formula  symmetry  case  theory  result  measured
rutile SnO2  -  -  PET-OMAD-S (machine-learned potential)  standard entropy at 298.15 K 56.97 J/(mol K)  standard entropy 49 J/(mol K) (tetragonal, 298.15 K)
Be2PdS3  P-4m2  -  PBEsol, harmonic  edge ratio ν_high/ν_low of the lowest-frequency vibrational band gap calculated with PBEsol (1 if no gap opens) 1.21; ZPE (PBEsol) 65.1 meV per atom; phonon entropy at 298 K calculated with the PBEsol functional 115.2 J/(mol K)  -
zinc-blende SiGe  F-43m  -  PET-OMAD-S (machine-learned potential)  directionally averaged linear coefficient of thermal expansion (CTE) at 300 K 3.602 ×10⁻⁶ K⁻¹; Grüneisen coefficient at a temperature of 300 K 0.488; Cp (300 K) 43.30 J/(mol K); standard entropy at 298.15 K 52.20 J/(mol K)  -
CsK3Cl4  Pm-3m  -  DFT-PBEsol  mean high-frequency relative permittivity 2.407; directionally averaged linear coefficient of thermal expansion (CTE) at 300 K 40.92 ×10⁻⁶ K⁻¹; Grüneisen coefficient at a temperature of 300 K 1.753; Cp (300 K) 208.16 J/(mol K); standard entropy at 298.15 K 371.60 J/(mol K); n∞ (orientational average) 1.552  -
InGaPAs  R3m, no. 160  -  PET-OMAD-S (machine-learned potential)  min. optical phonon freq. at Γ (imag. as negative) 51.50 1/cm; directionally averaged linear coefficient of thermal expansion (CTE) at 300 K 5.364 ×10⁻⁶ K⁻¹; linear thermal expansion coefficient perpendicular to the c axis at 300 K 5.879 ×10⁻⁶ K⁻¹; linear thermal expansion coefficient parallel to the c axis at 300 K 4.335 ×10⁻⁶ K⁻¹; Grüneisen coefficient at a temperature of 300 K 0.638; Cp (300 K) 92.16 J/(mol K)  -
wurtzite AlAs  -  -  PET-OMAD-S (machine-learned potential)  min. optical phonon freq. at Γ (imag. as negative) 63.19 1/cm; directionally averaged linear coefficient of thermal expansion (CTE) at 300 K 2.341 ×10⁻⁶ K⁻¹; linear thermal expansion coefficient perpendicular to the c axis at 300 K 3.691 ×10⁻⁶ K⁻¹; linear thermal expansion coefficient parallel to the c axis at 300 K -0.358 ×10⁻⁶ K⁻¹; Grüneisen coefficient at a temperature of 300 K 0.305; Cp (300 K) 44.36 J/(mol K)  AlAs (F-43m): linear thermal expansion coefficient 4.28 10⁻⁶/K (300 K, handbook value), linear thermal expansion coefficient 5.2 10⁻⁶/K (300 K), Grüneisen parameter 0.66 (high-temperature value, thermal expansion), heat capacity 46 J/(mol K) (single crystal); AlAs (sphalerite, F-43m): linear thermal expansion coefficient 5.2 10⁻⁶/K (300 to 1100 K, mean, from lattice parameter data)
TaZn2  Fd-3m  element: Zn  PBEsol, harmonic  edge ratio ν_high/ν_low of the lowest-frequency vibrational band gap calculated with PBEsol (1 if no gap opens) 1; ZPE (PBEsol) 30.5 meV per atom; phonon entropy at 298 K calculated with the PBEsol functional 99.6 J/(mol K); normalized first moment of the Zn partial phonon DOS (PBEsol) 184 1/cm; Zn-sublattice mean force constant with the PBEsol functional 146 N/m; DFT-PBEsol per-axis ⟨u²⟩^(1/2) of Zn at T = 0 K 0.040 Å  -
AgAl  I41/amd  -  DFT-PBEsol  standard entropy at 298.15 K 75.10 J/(mol K)  -
CaGa2Al2  I4/mmm, no. 139  element: Ca  PET-MAD, harmonic (on a structure that the potential relaxed and DFT didn't)  upper edge divided by lower edge of the lowest-frequency gap in the phonon spectrum computed with a machine-learning force field (1 without a gap) 1; zero-point vibrational energy (ZPVE) from a machine-learning interatomic potential 34.3 meV per atom; vibrational contribution to the entropy at T = 298 K (ML potential) 157.0 J/(mol K); harmonic vibrational heat capacity at T = 298 K using a machine-learning force field (MLFF) 115.5 J/(mol K); centroid of the Ca partial VDOS from a machine-learned force field (MLFF) 142 1/cm; MLIP-predicted per-axis RMS thermal displacement of Ca atoms at 298 K 0.108 Å  -
NiIn2  I4/mcm, no. 140  -  PBEsol, quasi-harmonic to first order, at constant pressure, with the electrons' part, if any  PBEsol specific heat at constant pressure at 300 K 76.2 J/(mol K)  -
Au  Fm-3m  at 3 GPa  DFT-PBEsol  directionally averaged linear coefficient of thermal expansion (CTE) at 300 K 12.99 ×10⁻⁶ K⁻¹; Grüneisen coefficient at a temperature of 300 K 3.059; Cp (300 K) 25.53 J/(mol K); standard entropy at 298.15 K 46.89 J/(mol K)  Au (Fm-3m) at ambient pressure: Grüneisen parameter 3, heat capacity 25.4 J/(mol K) (293 K), standard entropy 11.4 cal/(mol K) (298 K, third-law calorimetry); Au (fcc, Fm-3m) at ambient pressure: linear thermal expansion coefficient 14.1 10⁻⁶/K (273 to 373 K)
Mg2InSbN4  Pmn2_1, no. 31  -  a learned potential, harmonic, on a structure that the potential relaxed and DFT didn't  upper edge divided by lower edge of the lowest-frequency gap in the phonon spectrum computed with a machine-learning force field (1 without a gap) 1.23; zero-point vibrational energy (ZPVE) from a machine-learning interatomic potential 74.3 meV per atom; vibrational contribution to the entropy at T = 298 K (ML potential) 136.8 J/(mol K)  -
rock-salt LaP  Fm-3m, no. 225  under 8 GPa  DFT-PBEsol  directionally averaged linear coefficient of thermal expansion (CTE) at 300 K 5.612 ×10⁻⁶ K⁻¹; Grüneisen coefficient at a temperature of 300 K 1.145; Cp (300 K) 46.84 J/(mol K); standard entropy at 298.15 K 62.00 J/(mol K)  LaP (Fm-3m) at ambient pressure: heat capacity 44.36 J/(mol K) (single crystal, 300 K, relaxation calorimetry)
magnesite (MgCO3)  R-3c  -  DFT-PBEsol  directionally averaged linear coefficient of thermal expansion (CTE) at 300 K 10.88 ×10⁻⁶ K⁻¹; Grüneisen coefficient at a temperature of 300 K 1.322; Cp (300 K) 76.50 J/(mol K); standard entropy at 298.15 K 65.45 J/(mol K)  linear thermal expansion coefficient 11 10⁻⁶/K (calcite), Grüneisen parameter 1.4 (magnesite, macroscopic thermodynamic value), heat capacity 75.5 J/(mol K) (298.15 K, evaluated table of thermochemical data), standard entropy 65.7 J/(mol K) (magnesite, 298.15 K)
half-Heusler HfIrSb  F-43m  -  r2SCAN, harmonic, at constant volume  harmonic vibrational heat capacity at 298 K calculated with r2SCAN 71.7 J/(mol K)  -
Rh2CuSi  Fm-3m, no. 225  -  r2SCAN, harmonic  first phonon band gap edge ratio from r2SCAN (upper/lower, 1 when there is no gap) 1; DFT-r2SCAN zero point energy 37.4 meV per atom; phonon entropy at 298 K calculated with r2SCAN 114.8 J/(mol K)  -
Sr2AgO2I2  I4/mmm  element: O  a learned potential, harmonic, on a structure that the potential relaxed and DFT didn't  upper edge divided by lower edge of the lowest-frequency gap in the phonon spectrum computed with a machine-learning force field (1 without a gap) 1; zero-point vibrational energy (ZPVE) from a machine-learning interatomic potential 31.4 meV per atom; vibrational contribution to the entropy at T = 298 K (ML potential) 259.0 J/(mol K); centroid of the O partial VDOS from a machine-learned force field (MLFF) 315 1/cm; MLIP-predicted per-axis RMS thermal displacement of O atoms at 298 K 0.113 Å  -
Nb  Im-3m, no. 229  under 6 GPa  DFT-PBEsol  directionally averaged linear coefficient of thermal expansion (CTE) at 300 K 6.141 ×10⁻⁶ K⁻¹; Grüneisen coefficient at a temperature of 300 K 1.547; Cp (300 K) 24.87 J/(mol K); standard entropy at 298.15 K 34.37 J/(mol K)  Nb (Im-3m) at ambient pressure: linear thermal expansion coefficient 7.1 10⁻⁶/K (295 K), heat capacity 25.1 J/(mol K) (293 K, listed as c_v); Nb (bcc, Im-3m) at ambient pressure: Grüneisen parameter 1.6 (293 K), standard entropy 36.4 J/(mol K) (298.15 K)
Y2ZrO5  P21/m  -  PBEsol, quasi-harmonic to first order, at constant pressure  PBEsol specific heat at constant pressure at 300 K 160.8 J/(mol K)  -
LiTbTe2  I4_1/amd, no. 141  -  PBEsol, harmonic  phonon entropy at 298 K calculated with the PBEsol functional 175.2 J/(mol K); lowest cell-doubling zone-boundary phonon frequency from PBEsol (imaginary frequencies given as negative) 28 1/cm; highest Γ-point phonon frequency without LO-TO splitting (PBEsol) 164 1/cm; PBEsol mean phonon frequency ⟨ω⟩ 112 1/cm; ZPE (PBEsol) 20.9 meV per atom; edge ratio ν_high/ν_low of the lowest-frequency vibrational band gap calculated with PBEsol (1 if no gap opens) 1.06  -
halite (NaCl)  -  -  DFT (LDA)  directionally averaged linear coefficient of thermal expansion (CTE) at 300 K 31.78 ×10⁻⁶ K⁻¹; Grüneisen coefficient at a temperature of 300 K 1.609; Cp (300 K) 49.60 J/(mol K); standard entropy at 298.15 K 67.90 J/(mol K)  linear thermal expansion coefficient 39.6 10⁻⁶/K, Grüneisen parameter 1.61 (298 K, from expansion), heat capacity 49.8 J/(mol K) (rock salt, 273 K), standard entropy 72.5 J/(mol K) (halite, 298 K)
SrCa5P4  P-3m1, no. 164  element: Sr  PBEsol, harmonic  edge ratio ν_high/ν_low of the lowest-frequency vibrational band gap calculated with PBEsol (1 if no gap opens) 1; ZPE (PBEsol) 33.4 meV per atom; phonon entropy at 298 K calculated with the PBEsol functional 320 J/(mol K); normalized first moment of the Sr partial phonon DOS (PBEsol) 98 1/cm; Sr-sublattice mean force constant with the PBEsol functional 57 N/m; DFT-PBEsol per-axis ⟨u²⟩^(1/2) of Sr at T = 0 K 0.0472 Å  -
PrYPd2  Fm-3m  -  a learned potential, harmonic, at constant volume, on a structure that the potential relaxed and DFT didn't  harmonic vibrational heat capacity at T = 298 K using a machine-learning force field (MLFF) 98.0 J/(mol K)  -
TaTi3C4  Pm-3m, no. 221  -  DFT-PBEsol  directionally averaged linear coefficient of thermal expansion (CTE) at 300 K 5.474 ×10⁻⁶ K⁻¹; Grüneisen coefficient at a temperature of 300 K 1.657; Cp (300 K) 141.84 J/(mol K); standard entropy at 298.15 K 114.24 J/(mol K)  -
Li7Np2N6  Cmmm  -  PET-OMat, harmonic (on a structure that the potential relaxed and DFT didn't)  upper edge divided by lower edge of the lowest-frequency gap in the phonon spectrum computed with a machine-learning force field (1 without a gap) 1.02; zero-point vibrational energy (ZPVE) from a machine-learning interatomic potential 60.3 meV per atom; vibrational contribution to the entropy at T = 298 K (ML potential) 292 J/(mol K); harmonic vibrational heat capacity at T = 298 K using a machine-learning force field (MLFF) 300 J/(mol K)  -
LiBeGe  P4/nmm, no. 129  element: Ge  r2SCAN, harmonic, at constant volume  harmonic vibrational heat capacity at 298 K calculated with r2SCAN 63.9 J/(mol K)  -
CdZn2Se2Te  P3m1, no. 156  -  PET-OMAD-S (machine-learned potential)  min. optical phonon freq. at Γ (imag. as negative) 33.13 1/cm; directionally averaged linear coefficient of thermal expansion (CTE) at 300 K 6.811 ×10⁻⁶ K⁻¹; linear thermal expansion coefficient perpendicular to the c axis at 300 K 6.164 ×10⁻⁶ K⁻¹; linear thermal expansion coefficient parallel to the c axis at 300 K 8.105 ×10⁻⁶ K⁻¹; Grüneisen coefficient at a temperature of 300 K 0.708; Cp (300 K) 144.30 J/(mol K)  -
LiZnSb  F-43m  -  r2SCAN+rVV10, harmonic  phonon entropy at 298 K calculated with r2SCAN 102.6 J/(mol K); lowest r2SCAN vibrational frequency among modes that double the unit cell (negative for an imaginary mode) 41 1/cm; maximum Γ-point phonon frequency ω_max (r²SCAN, no non-analytic term correction) 299 1/cm; r²SCAN mean phonon frequency 178 1/cm; DFT-r2SCAN zero point energy 33.1 meV per atom; first phonon band gap edge ratio from r2SCAN (upper/lower, 1 when there is no gap) 1.73  -
Ni2MnGeO6  R3, no. 146  -  PET-OMat, quasi-harmonic to first order, at constant pressure (on a structure that the potential relaxed and DFT didn't)  molar heat capacity Cp at 300 K using a machine-learning force field 190 J/(mol K)  -
KNbW2Se6  P-62m, no. 189  -  PET-MAD, harmonic, on a structure that the potential relaxed and DFT didn't  upper edge divided by lower edge of the lowest-frequency gap in the phonon spectrum computed with a machine-learning force field (1 without a gap) 1.15; zero-point vibrational energy (ZPVE) from a machine-learning interatomic potential 32.4 meV per atom; vibrational contribution to the entropy at T = 298 K (ML potential) 331 J/(mol K)  -
thiospinel CuIr2S4  Fd-3m, no. 227  -  PBEsol, quasi-harmonic to first order, at constant pressure, with the electrons' part, if any  PBEsol specific heat at constant pressure at 300 K 158.2 J/(mol K)  -
K4Mg4H3F9  Pm-3n  -  r2SCAN, quasi-harmonic to first order, at constant pressure, with the electrons' part, if any  heat capacity at constant pressure at 300 K (r2SCAN) 400 J/(mol K)  -